Calculated properties

Nb3LiO8 in P21/c; HSE06; ΔHf: -2.7 eV per atom
WTaHf2Si2 in Pmn21, (2,2) superlattice; PET-OMat-S (machine-learned potential); ΔHf: -0.7 eV per atom
LaBi in Fm-3m; LDA; ΔHf: -1.1 eV per atom [observed: formation enthalpy -53 kcal/mol (NaCl type)]
C7H7Cl2CuNO in P-1; r2SCAN+rVV10; ΔHf: -0.3 eV per atom
W3Nb5 in P4/mmm; r2SCAN; ΔHf: 0.0 eV per atom
NbScSe2 in P-6m2; r2SCAN; ΔHf: -1.2 eV per atom
AgGa0.5In0.5Te2 in I-42d, random substitutional alloy; r2SCAN+rVV10; ΔHf: -0.3 eV per atom
Fe2YbSi2 in I4/mmm; r2SCAN; ΔHf: -0.5 eV per atom
Pd6Ba2SbAs in R-3m; r2SCAN; ΔHf: -0.7 eV per atom
ReHfC2 in P63/mmc; r2SCAN; ΔHf: -0.2 eV per atom
Co2MgCaN2 in P-4m2; r2SCAN; ΔHf: -0.5 eV per atom
AuLiS in Cmcm; rSCAN (remark: doubtful: it includes the strain energy of another functional's geometry); ΔHf: -0.8 eV per atom
W3Mo9Ge4 in Pm; r2SCAN; ΔHf: -0.1 eV per atom
Sb2O3 in Cmcm; r2SCAN; ΔHf: -1.3 eV per atom [observed: Sb4O6 (solid II): formation enthalpy -1440.6 kJ/mol (298 K)]
Hf3Pd2In3 in P-62m; r2SCAN; ΔHf: -0.5 eV per atom
ZnEu2Ge2OS6 in P-421m; optB86b-vdW; ΔHf: -1.3 eV per atom
ReTi5Ba2O14 in R-3m; r2SCAN+U; ΔHf: -3.1 eV per atom
FrCsAgGaCl6 in F-43m; PBEsol+SOC; ΔHf: -1.4 eV per atom
OsLa2LiO6 in P21/c; r2SCAN; ΔHf: -2.7 eV per atom
Cu2UBa2As4 in C2/m; r2SCAN+rVV10; ΔHf: -0.9 eV per atom
AgTlSe in P21/m; r2SCAN; ΔHf: -0.3 eV per atom [observed: AgTlSe (Pnma): formation enthalpy -74.3 kJ/mol (298 K, EMF)]
Cu2K2CsCl7 in I4/mmm; r2SCAN+rVV10; ΔHf: -1.6 eV per atom
ZrSiC2 in P3m1; LDA (remark: doubtful: it includes the strain energy of another functional's geometry); ΔHf: 0.0 eV per atom
Ti2Cd2BaO7 in Imm2; r2SCAN; ΔHf: -2.6 eV per atom